First-principles data

La₂LuScO₆ (No. 146); PBEsol, harmonic, at constant volume; harmonic Cv(298 K) from PBEsol: 207 J/(mol K)
Cu₃Si₅P₈ (No. 25); PBEsol, quasi-harmonic to first order, at constant pressure, with the electrons' part, if any; PBEsol specific heat at constant pressure at 300 K: 334 J/(mol K)
NaNbOBr₄ (No. 1); r2SCAN+rVV10, harmonic; r2SCAN zero-point vibrational energy: 32.1 meV atom⁻¹; harmonic vibrational entropy at 298 K from r2SCAN: 270.9 J/(mol K); CV(298 K) from r2SCAN harmonic phonons: 161.0 J/(mol K)
Cr2SiO4 (Fddd), element: Si; PBEsol, harmonic; ω_upper/ω_lower for the first phonon band gap (PBEsol, 1 if none): 1.38; harmonic ZPVE at the GGA-PBEsol level: 81.3 meV atom⁻¹; S_vib (298 K, PBEsol): 109.9 J/(mol K); harmonic Cv(298 K) from PBEsol: 121.8 J/(mol K); average Si vibrational frequency (PBEsol): 560 cm^-1; single-axis r.m.s. vibration amplitude of silicon at 298 K calculated with the PBEsol functional: 0.061 Å
NbW₃ (No. 225); PET-MAD, quasi-harmonic to first order, at constant pressure, on a structure that the potential relaxed and DFT didn't; molar heat capacity Cp at 300 K using a machine-learning force field: 95.6 J/(mol K)
SrAu₂Al₂ (No. 139), element: Au; PBEsol, harmonic; ω_upper/ω_lower for the first phonon band gap (PBEsol, 1 if none): 1.85; harmonic ZPVE at the GGA-PBEsol level: 27.9 meV atom⁻¹; S_vib (298 K, PBEsol): 192.0 J/(mol K); average Au vibrational frequency (PBEsol): 82 cm^-1; mean force constant of Au (PBEsol): 102 N/m; single-axis r.m.s. vibration amplitude of gold at 0 K calculated with the PBEsol functional: 0.0357 Å
O3-type NaCoO₂; PET-OMAD-S (machine-learned potential); S_298.15: 61.48 J/(mol K)
Ga2NAs (P-4m2); PBEsol; minimum optical phonon frequency ω_min at the Γ point (imaginary modes negative): 104.7 cm^-1; linear CTE α_avg (300 K): 6.578 10⁻⁶/K; in-plane (⊥ c) coefficient of linear thermal expansion at 300 K: 5.688 10⁻⁶/K; linear thermal expansion coefficient parallel to the c axis at 300 K: 8.358 10⁻⁶/K; thermodynamic Grüneisen parameter γth at 300 K: 0.946; Cp at 300 K: 86.88 J/(mol K)
RbNaB₂F₈ (No. 166), element: Na; a learned potential, harmonic, on a structure that the potential relaxed and DFT didn't; ω_upper/ω_lower of the lowest phonon gap (MLIP, 1 if none): 1.21; zero-point vibrational energy (ZPVE) from a machine-learning interatomic potential: 76.7 meV atom⁻¹; vibrational entropy at 298 K from a machine-learning potential: 299 J/(mol K); centroid of the Na partial VDOS from a machine-learned force field (MLFF): 161 cm^-1
YNiGa₄ (No. 63), element: Ni; a learned potential, harmonic, at constant volume, on a structure that the potential relaxed and DFT didn't; MLIP harmonic CV(298 K): 142.2 J/(mol K)
ThRuSi3 (I4mm); r2SCAN, quasi-harmonic to first order, at constant pressure, with the electrons' part, if any; heat capacity at constant pressure at 300 K (r2SCAN): 114.0 J/(mol K)
antifluorite Mg2Sn (Fm-3m), at 1.5 GPa; PET-OMAD-S (machine-learned potential); minimum optical phonon frequency ω_min at the Γ point (imaginary modes negative): 195.4 cm^-1; linear CTE α_avg (300 K): 17.85 10⁻⁶/K; thermodynamic Grüneisen parameter γth at 300 K: 1.558; Cp at 300 K: 72.30 J/(mol K); S_298.15: 103.44 J/(mol K) [experiment: Mg2Sn (Fm-3m) at ambient pressure: linear thermal expansion coefficient 16 10⁻⁶/K (300 K), Grüneisen parameter 1.27 (high-temperature value, thermal expansion), heat capacity 72.5 J/(mol K) (300 K), standard entropy 24.25 cal/(mol K) (298 K)]
InAl2As3 (P3m1); PET-OMAD-S (machine-learned potential); minimum optical phonon frequency ω_min at the Γ point (imaginary modes negative): 43.31 cm^-1; linear CTE α_avg (300 K): 3.822 10⁻⁶/K; in-plane (⊥ c) coefficient of linear thermal expansion at 300 K: 4.167 10⁻⁶/K; linear thermal expansion coefficient parallel to the c axis at 300 K: 3.131 10⁻⁶/K; thermodynamic Grüneisen parameter γth at 300 K: 0.463; Cp at 300 K: 136.98 J/(mol K)
Cs2AuI7 (I4/mmm), element: Cs; PBEsol, harmonic; ω_upper/ω_lower for the first phonon band gap (PBEsol, 1 if none): 1.07; harmonic ZPVE at the GGA-PBEsol level: 11.4 meV atom⁻¹; S_vib (298 K, PBEsol): 640 J/(mol K); harmonic Cv(298 K) from PBEsol: 246 J/(mol K); average Cs vibrational frequency (PBEsol): 19 cm^-1
NiIn₂ (No. 140); PBEsol, quasi-harmonic to first order, at constant pressure, with the electrons' part, if any; PBEsol specific heat at constant pressure at 300 K: 76.2 J/(mol K)
AcB₂C₂ (No. 140); PBEsol, quasi-harmonic to first order, at constant pressure, with the electrons' part, if any; PBEsol specific heat at constant pressure at 300 K: 74.0 J/(mol K)
CaAl₂O₄ (No. 173); a learned potential, harmonic, at constant volume, on a structure that the potential relaxed and DFT didn't; MLIP harmonic CV(298 K): 118.3 J/(mol K) [experiment: CaAl2O4 (P21/c): heat capacity 118 J/(mol K) (powder, 298 K, adiabatic calorimetry)]
BaHg₂Pb₂ (No. 139), element: Ba; r2SCAN, harmonic, at constant volume; CV(298 K) from r2SCAN harmonic phonons: 123.5 J/(mol K)
LaRhGeSi (Cmcm); PBEsol, quasi-harmonic to first order, at constant pressure; PBEsol specific heat at constant pressure at 300 K: 96.4 J/(mol K)
NbO (No. 221); PBEsol; minimum optical phonon frequency ω_min at the Γ point (imaginary modes negative): 164.5 cm^-1; linear CTE α_avg (300 K): 4.916 10⁻⁶/K; thermodynamic Grüneisen parameter γth at 300 K: 1.441; Cp at 300 K: 40.44 J/(mol K); S_298.15: 39.56 J/(mol K) [experiment: linear thermal expansion coefficient 4.8 10⁻⁶/K (295 to 1123 K, quoted in a table), heat capacity 9.86 cal/(mol K) (298 K), standard entropy 50.208 J/(mol K) (298 K)]
PbBi2Po2Te2 (R-3m); PET-MAD, harmonic, on a structure that the potential relaxed and DFT didn't; ω_upper/ω_lower of the lowest phonon gap (MLIP, 1 if none): 1; zero-point vibrational energy (ZPVE) from a machine-learning interatomic potential: 13.1 meV atom⁻¹; vibrational entropy at 298 K from a machine-learning potential: 378.7 J/(mol K)
Al₃Ag (No. 221); PET-OMAD-S (machine-learned potential); linear CTE α_avg (300 K): 18.45 10⁻⁶/K; thermodynamic Grüneisen parameter γth at 300 K: 2.110; Cp at 300 K: 97.16 J/(mol K); S_298.15: 137.88 J/(mol K)
Nb5Sb4 (I4/m); PET-MAD corrected by r2SCAN, by thermodynamic integration; melting point: 1800 K; heat of fusion by a potential corrected by DFT: 286.2 kJ/mol; relative volume change upon melting from a DFT-corrected interatomic potential: 5.5 %
Cu3Au-type Pd₃Sn; PBEsol (remark: doubtful: differences from other cells or methods may come from unequal k-meshes, smearings or other settings); linear CTE α_avg (300 K): 12.05 10⁻⁶/K; thermodynamic Grüneisen parameter γth at 300 K: 2.557; Cp at 300 K: 98.80 J/(mol K); S_298.15: 151.48 J/(mol K) [experiment: linear thermal expansion coefficient 12.8 10⁻⁶/K (293 K)]
Ga₃BP₄ (No. 215); PBEsol; linear CTE α_avg (300 K): 4.854 10⁻⁶/K; thermodynamic Grüneisen parameter γth at 300 K: 0.752; Cp at 300 K: 165.04 J/(mol K); S_298.15: 178.40 J/(mol K); double refraction (ne − no): 0.000
TaHfC₂ (No. 166); PET-OMAD-S (machine-learned potential); minimum optical phonon frequency ω_min at the Γ point (imaginary modes negative): 124.7 cm^-1; linear CTE α_avg (300 K): 5.525 10⁻⁶/K; in-plane (⊥ c) coefficient of linear thermal expansion at 300 K: 6.523 10⁻⁶/K; linear thermal expansion coefficient parallel to the c axis at 300 K: 3.529 10⁻⁶/K; thermodynamic Grüneisen parameter γth at 300 K: 1.664; Cp at 300 K: 74.64 J/(mol K) [experiment: TaHfC2 (alloy, Fm-3m): linear thermal expansion coefficient 7.41 10⁻⁶/K (95.7% dense, 298 to 2273 K)]
greenockite (CdS); PBEsol; minimum optical phonon frequency ω_min at the Γ point (imaginary modes negative): 44.10 cm^-1; linear CTE α_avg (300 K): 3.558 10⁻⁶/K; thermodynamic Grüneisen parameter γth at 300 K: 0.423; Cp at 300 K: 46.34 J/(mol K); S_298.15: 72.84 J/(mol K) [experiment: linear thermal expansion coefficient 4.2 10⁻⁶/K (300 to 343 K), Grüneisen parameter 0.61 (298 K), heat capacity 48.7 J/(mol K) (298 K), standard entropy 16.8 cal/(mol K) (greenockite, 298.15 K)]
WVSi₄ (No. 123); PBEsol; S_298.15: 121.62 J/(mol K)
Ca₂Ni₃F₁₂ (No. 148); PET-OMat, harmonic, at constant volume, on a structure that the potential relaxed and DFT didn't; MLIP harmonic CV(298 K): 357 J/(mol K)
rocksalt SrS; PBE; linear CTE α_avg (300 K): 14.59 10⁻⁶/K; thermodynamic Grüneisen parameter γth at 300 K: 1.500; Cp at 300 K: 48.40 J/(mol K); S_298.15: 69.76 J/(mol K) [experiment: linear thermal expansion coefficient 14 10⁻⁶/K (rock salt, 298 K), heat capacity 48.7 J/(mol K) (298 K), standard entropy 68.2 J/(mol K) (cubic, 298 K)]
CdZn₂Se₂Te (No. 156); PET-OMAD-S (machine-learned potential); S_298.15: 242.94 J/(mol K)
CsCl-type YAg; PBEsol; linear CTE α_avg (300 K): 13.14 10⁻⁶/K; thermodynamic Grüneisen parameter γth at 300 K: 1.642; Cp at 300 K: 50.86 J/(mol K); S_298.15: 94.38 J/(mol K)